{"formula": "MgTe", "sg": "F-43m, cubic", "xc": "r2SCAN+rVV10 and r2SCAN", "strongest Raman line [cm-1]": 242, "strongest Raman line percent of area": 100, "strongest Raman line efficiency [×10⁻⁹ per cm per sr]": 19, "total Raman efficiency [×10⁻⁹ per cm per sr]": 19, "mean electronic permittivity": 4.97}
{"formula": "Bi2OSe2", "sg": "Cmc2_1, orthorhombic", "xc": "r2SCAN+rVV10 and r2SCAN", "strongest Raman line [cm-1]": 161, "strongest Raman line percent of area": 17, "strongest Raman line efficiency [×10⁻⁹ per cm per sr]": 6900, "total Raman efficiency [×10⁻⁹ per cm per sr]": 42000, "mean electronic permittivity": 12.23}
{"formula": "ScBiCa2O6", "sg": "P2_1/c, monoclinic", "xc": "r²SCAN", "strongest Raman line [cm-1]": 674, "strongest Raman line percent of area": 60, "strongest Raman line efficiency [×10⁻⁹ per cm per sr]": 1000, "total Raman efficiency [×10⁻⁹ per cm per sr]": 1700, "mean electronic permittivity": 4.44}
{"formula": "HfZrO4", "sg": "I41md", "xc": "r²SCAN", "strongest Raman line [cm-1]": 307, "strongest Raman line percent of area": 52, "strongest Raman line efficiency [×10⁻⁹ per cm per sr]": 300, "total Raman efficiency [×10⁻⁹ per cm per sr]": 570, "mean electronic permittivity": 4.91}
{"formula": "L21 SnTiCo2", "xc": "r²SCAN", "strongest Raman line [cm-1]": 211}
{"formula": "AlGaTeO6", "sg": "P4_2nm, tetragonal", "xc": "r²SCAN", "strongest Raman line [cm-1]": 794, "strongest Raman line percent of area": 53, "strongest Raman line efficiency [×10⁻⁹ per cm per sr]": 300, "total Raman efficiency [×10⁻⁹ per cm per sr]": 560, "mean electronic permittivity": 3.79}
{"formula": "n = 2 Ruddlesden–Popper Ti2Sr3O7", "xc": "r²SCAN", "strongest Raman line [cm-1]": 627, "strongest Raman line percent of area": 40, "strongest Raman line efficiency [×10⁻⁹ per cm per sr]": 180, "total Raman efficiency [×10⁻⁹ per cm per sr]": 450, "mean electronic permittivity": 4.91, "experiment": "electronic permittivity = 4.7 (powder, infrared reflectivity fit)"}
{"formula": "MoAl2O6", "sg": "P4_2/mnm, tetragonal", "xc": "r²SCAN", "strongest Raman line [cm-1]": 853, "strongest Raman line percent of area": 41, "strongest Raman line efficiency [×10⁻⁹ per cm per sr]": 1200, "total Raman efficiency [×10⁻⁹ per cm per sr]": 3000, "mean electronic permittivity": 5.24}
{"formula": "BeP2O6", "sg": "C222_1, orthorhombic", "xc": "r²SCAN", "strongest Raman line [cm-1]": 1257, "strongest Raman line percent of area": 19, "strongest Raman line efficiency [×10⁻⁹ per cm per sr]": 21, "total Raman efficiency [×10⁻⁹ per cm per sr]": 110, "mean electronic permittivity": 2.30}
{"formula": "ordered Mg0.75Zn0.25O", "sg": "P4/mmm, tetragonal", "xc": "r²SCAN", "strongest Raman line [cm-1]": 623, "strongest Raman line percent of area": 51, "strongest Raman line efficiency [×10⁻⁹ per cm per sr]": 8.5, "total Raman efficiency [×10⁻⁹ per cm per sr]": 17, "mean electronic permittivity": 3.40}
{"formula": "BaCaO2", "sg": "Pnma", "xc": "r²SCAN", "strongest Raman line [cm-1]": 110, "strongest Raman line percent of area": 19, "strongest Raman line efficiency [×10⁻⁹ per cm per sr]": 24, "total Raman efficiency [×10⁻⁹ per cm per sr]": 130, "mean electronic permittivity": 3.79}
{"formula": "BeMgTe2", "sg": "P-4m2, tetragonal", "xc": "r2SCAN+rVV10 and r2SCAN", "strongest Raman line [cm-1]": 74, "strongest Raman line percent of area": 31, "strongest Raman line efficiency [×10⁻⁹ per cm per sr]": 180, "total Raman efficiency [×10⁻⁹ per cm per sr]": 590, "mean electronic permittivity": 5.93}
{"formula": "ordered Mg0.5Zn0.5Te", "sg": "R3m, rhombohedral", "xc": "r2SCAN+rVV10 and r2SCAN", "strongest Raman line [cm-1]": 175, "strongest Raman line percent of area": 25, "strongest Raman line efficiency [×10⁻⁹ per cm per sr]": 24, "total Raman efficiency [×10⁻⁹ per cm per sr]": 93, "mean electronic permittivity": 6.33}
{"formula": "ordered In0.2Al0.8Sb", "sg": "Imm2, orthorhombic", "xc": "r2SCAN+rVV10 and r2SCAN", "strongest Raman line [cm-1]": 113, "strongest Raman line percent of area": 14, "strongest Raman line efficiency [×10⁻⁹ per cm per sr]": 650, "total Raman efficiency [×10⁻⁹ per cm per sr]": 4700, "mean electronic permittivity": 10.83}
{"formula": "V2ErK3O8", "sg": "P-3m1, trigonal", "xc": "r²SCAN", "strongest Raman line [cm-1]": 911, "strongest Raman line percent of area": 28, "strongest Raman line efficiency [×10⁻⁹ per cm per sr]": 150, "total Raman efficiency [×10⁻⁹ per cm per sr]": 520, "mean electronic permittivity": 3.16}
{"formula": "ZnTi(SO4)3", "sg": "R3c", "xc": "r²SCAN", "strongest Raman line [cm-1]": 1235, "strongest Raman line percent of area": 19, "strongest Raman line efficiency [×10⁻⁹ per cm per sr]": 230, "total Raman efficiency [×10⁻⁹ per cm per sr]": 1200, "mean electronic permittivity": 3.16}